Task: estimate the r2SCAN result for GdGaF6 [Fm-3m].
Answer: maximum local moment m_max 6.84 μ_B, saturation magnetisation μ_0M_s 0.59 T and min(E_non-FM) − EFM 0.0 meV per magnetic atom

Task: estimate the r2SCAN result for TaWN [P4/nmm].
Answer: K0 340 GPa

Q: What does r2SCAN+U+rVV10 give for MnTcO3 [P-1]?
A: The V/N is 11.1 Å^3/atom.

Task: estimate the r2SCAN+rVV10 result for PaCI3 [C2/m].
Answer: heat of formation -0.66 eV/atom

Q: What does r2SCAN give for Mn2Co3As [P-3m1]?
A: The maximum local moment m_max is 3.29 μ_B, the saturation magnetisation μ_0M_s is 1.66 T, the unsigned degree of spin polarisation at EF is 100 % and the min(E_non-FM) − EFM is 90 meV per magnetic atom.

Task: estimate the r2SCAN+rVV10 result for NaZn4As3 [R-3m].
Answer: elastic shear modulus 31 GPa and Young's modulus 78 GPa

Q: What does r2SCAN give for a (321) slab of Ti5AlSb2 [I4/mcm]?
A: The electron work function is 4.12 eV.

Task: estimate the PBEsol result for B2 NiAl [Pm-3m].
Answer: near-Fermi-level density of states (DOS, window half-width ≈ 0.2 eV) 0.410 states/eV per atom, ⟨vF⟩ 7.079 10⁵ m/s, G_Hill 79.48 GPa, VRH Young's modulus 206.9 GPa, C11 225.2 GPa and C12 148.2 GPa
Experiment gives it a shear modulus of 71.5 GPa (polycrystal, 295 K), a Young's modulus of 184 GPa (293 K), a C11 of 211.5 GPa (B2) and a C12 of 135.4 GPa (single crystal).

Q: What does PBE+D3(BJ) give for a 2D slab of Cd2AsBr (double layer, interlayer rotation 180°, Cd–Cd eclipsed across the interface)?
A: The adhesion energy between the two layers is 0.189 J m⁻².

Q: What does HSEsol give for zincblende gallium(III) arsenide [F-43m]?
A: The calculated direct band gap is 1.190 eV.
As measured, it has a band gap of 1.43 eV (bulk).

Task: estimate the PBE0@PBE result for CdZnMo2O8 [P2].
Answer: calculated band gap Eg 4.74 eV

Q: What does r2SCAN give for corundum-type Mg4Ta2O9 [P-3c1]?
A: The ion-clamped dielectric constant (r²SCAN) is 3.59.